Task: estimate the DFT (PBEsol) result for KVSe₂ [#15].
Answer: a 7.114 Å, cell parameter along the b axis 11.78 Å, c-axis length 5.658 Å, theoretical density 3.797 g/cm3, mean nearest-neighbour distance 2.614 Å and angle between the a and c axes of the conventional cell 113.8 °

Task: estimate the DFT (PBE) result for CsNpO₄ [#63] (ISPIN = 1).
Answer: theoretical density 5.85 g/cm3 and cohesive energy 5.52 eV per atom

When RbNa8Ga3P6 (Pnma) is measured, the volume is 23.76 Å³/atom (200 K, diffraction).
Task: estimate the DFT (r2SCAN) result for RbNa8Ga3P6 [Pnma].
Answer: volume 23.5 A^3/atom

Task: estimate the PBEsol on HSE06 bands + SOC result for rock-salt BaTe [Fm-3m] (-1% biaxial strain in the (001) plane).
Answer: electron mobility (directional average, 300 K) 60.21 cm² V⁻¹ s⁻¹, μn (∥ strain plane, avg., 300 K) 61.09 cm² V⁻¹ s⁻¹, μe at 300 K (⊥ strained plane) 58.45 cm² V⁻¹ s⁻¹, directionally averaged hole mobility at 300 K 43.80 cm² V⁻¹ s⁻¹, 300 K average hole mobility in the plane of the applied strain 49.17 cm² V⁻¹ s⁻¹ and μp normal to the strained plane at 300 K 33.05 cm² V⁻¹ s⁻¹

Q: What does r2SCAN+rVV10 give for CsGdS₄ [#125]?
A: The formation energy from the elements is -1.46 eV per atom.

Task: estimate the r2SCAN with spin-orbit coupling result for ordered K₁.₅Na₀.₅AuAs [#11].
Answer: r2SCAN spin splitting at the valence band maximum 0.000 meV, Rashba parameter at the VBM (r2SCAN) 0.00 eV Å, r2SCAN spin splitting at the conduction band minimum 0.000 meV, Rashba parameter at the conduction band minimum (r2SCAN) 0.00 eV Å and r2SCAN VBM valley splitting 0.000 meV

Q: What does GW (G0W0 from PBE) give for AlBN2 [P3m1]?
A: The calculated band-gap energy is 5.57 eV.

In the lab, GeSe (orthorhombic, Pnma) shows a density of 5.6 g/cm³ (298 K).
Task: estimate the optB86b-vdW result for rhombohedral GeSe [R3m].
Answer: theoretical density 5.48 g/cm3 and decomposition energy ΔEd (compound minus competing phases) -93 meV/atom

Task: estimate the DFT (PBE) result for Mo₉P [#25].
Answer: net spin moment 0.00 μ_B/atom

Q: What does DFT (PBE) give for TiSn₃S₈ [#166]?
A: The lowest zone-center optical phonon frequency (negative if imaginary) is -64.07 cm⁻¹.

In the lab, GeS0.25Se0.75 (alloy, Pnma) shows a band gap of 1.27 eV (nanostructure, diffuse reflectance).
Q: What does HSE06@PBE give for ordered GeS₀.₂₅Se₀.₇₅ [#26]?
A: The calculated band-gap energy is 1.24 eV.

Task: estimate the DFT (r2SCAN) result for ScB [#166].
Answer: volume 13.8 A^3/atom

Q: What does DFT (PBE) give for YMgAu₂ [#225]?
A: The volume is 20.9 A^3/atom.

Q: What does DFT (PBE) give for BeB [#166]?
A: The net spin moment is 0.00 μ_B/atom.

Task: estimate the DFT (r2SCAN) result for CsCu₄S₃ [#123].
Answer: volume 18.9 A^3/atom

Experiment gives SiO2 (amorphous, silica glass) a bulk modulus of 37 GPa.
Q: What does DFT (r2SCAN) give for SiO2 [I-42d]?
A: The K0 is 26 GPa.

Task: estimate the hybrid DFT (HSE06) result for NaBaAs [#194].
Answer: net spin moment 0.00 μ_B/atom

Q: What does DFT (r2SCAN) give for Sr3Zn2In4P6 [R-3m]?
A: The calculated band-gap energy is 0.82 eV.

In experiments on Au (Fm-3m), the volume is 16.88 Å³/atom (293 K, diffraction).
Task: estimate the DFT (r2SCAN) result for Au [#229].
Answer: volume 17.9 A^3/atom

Q: What does DFT (PBE) give for ordered InGa₀.₅Al₀.₅O₃ [#187] (sheared by +3% between the [0001] and [112̄0] axes) (remark: doubtful)?
A: The hole effective mass (harmonic mean over directions) is 1.862 mₑ.

Task: estimate the hybrid DFT (HSE06) result for Al4Sb3P [P-43m] (remark: doubtful: it includes the strain energy of another functional's geometry).
Answer: mixing energy relative to AlP and AlSb in the F4̄3m structure 57.06 meV/atom

Q: What does PBEsol give for AlN: AlN with 1 Sc and 2 H added, and 1 Al removed, in charge state +2, structure 074b87?
A: The total energy change from the initial state is -0.27 eV.

Task: estimate the r2SCAN+rVV10, harmonic result for Cs₂CeBr₆ [#225] (element: Cs).
Answer: r2SCAN-calculated lowest optical vibrational frequency at Γ (minus sign for imaginary modes) 25 cm⁻¹, r2SCAN maximum zone-center phonon frequency without the nonanalytic correction 206 cm⁻¹, min. cell-doubling phonon freq. (r2SCAN, imaginary as negative) 23 cm⁻¹, frequency of the most unstable phonon mode from r2SCAN (negative, or 0 if all modes are stable) 0 cm⁻¹, highest phonon frequency calculated with r2SCAN 225 cm⁻¹ and phonon DOS centroid (r2SCAN) 84 cm⁻¹

In the lab, unstrained NaNCO (F5_1 type, R3m) shows a density of 1.937 g/cm³. In the lab, unstrained NaNCO (R3m) shows a = 3.576, c = 15.1 Å.
Task: estimate the DFT (r2SCAN) result for NaNCO [#160] (under biaxial strain of +0.75% in the (0001) plane).
Answer: a 3.588 Å, c-axis length 15.02 Å, theoretical density 1.934 g/cm3, mean nearest-neighbour distance 1.505 Å, minimum first-shell distance around N 1.186 Å and longest N–neighbour distance in the first coordination sphere 1.186 Å

Task: estimate the HSE06+D3 result for LuBr₃ [#194].
Answer: volume 35.2 A^3/atom

Task: estimate the SevenNet-l3i5 (machine-learned potential) result for CsLiCrO₄ [#216].
Answer: GH 9.13 GPa, Hill-averaged Young's modulus 24.56 GPa, elastic modulus C11 31.65 GPa, elastic modulus C12 23.71 GPa, elastic modulus C44 15.78 GPa and isotropic Poisson ratio (VRH) 0.345

Task: estimate the DFT (r2SCAN) result for Na₁₅Pb₄ [#220].
Answer: calculated band-gap energy 0.00 eV

Q: What does DFT (PBEsol) give for cristobalite-type BPO₄?
A: The GH is 59.66 GPa, the Hill-averaged Young's modulus is 132.5 GPa, the elastic modulus C11 is 144.4 GPa, the elastic modulus C12 is -37.96 GPa and the elastic modulus C13 is 43.68 GPa.

Task: estimate the DFT (r2SCAN) result for SrSnO₃ [#74].
Answer: mh* along the heaviest direction 3.25 mₑ, separation ΔE between the top valence band and the next lower band at the hole band edge 0.54 eV, smallest splitting between the lowest and next conduction bands near the conduction band minimum 3.79 eV and smallest separation ΔE_min to the next band for near-edge hole states 0.14 eV

In experiments on ZrS2 (P-3m1), the band gap is 1.78 eV (single crystal, optical absorption).
Task: estimate the hybrid DFT (HSE06) result for 1T-ZrS₂ [#164].
Answer: calculated band-gap energy 1.88 eV

When unstrained GaN (P63mc) is measured, the shear modulus is 118 GPa, the Poisson's ratio is 0.18 (single crystal, 298 K) and the longitudinal speed of sound is 7.799 km/s (single crystal, average of measured single-crystal elastic constants). When unstrained GaN (hexagonal, P63mc) is measured, the Young's modulus is 305 GPa (Voigt average of measured single-crystal stiffnesses).
Q: What does DFT (PBEsol) give for wurtzite GaN [#186] (under biaxial strain of -0.8% in the (112̄0) plane)?
A: The GH is 107.0 GPa, the Hill-averaged Young's modulus is 272.2 GPa, the energy difference ΔE with respect to the unstrained lattice is 2.186 meV/atom, the isotropic Poisson ratio (VRH) is 0.272 and the polycrystalline longitudinal elastic wave velocity vl is 7.438 km s⁻¹.

Q: What does PBEsol+DMFT at 600 K give for 4H-BaMnO3 [P63/mmc]?
A: The share of the density of states projected onto magnetic ions at the poorer gap edge in dynamical mean-field theory (0 if there is no gap or a wide band sets it) is 54 % and the mean long-time local moment on manganese in dynamical mean-field theory is 2.9 μB.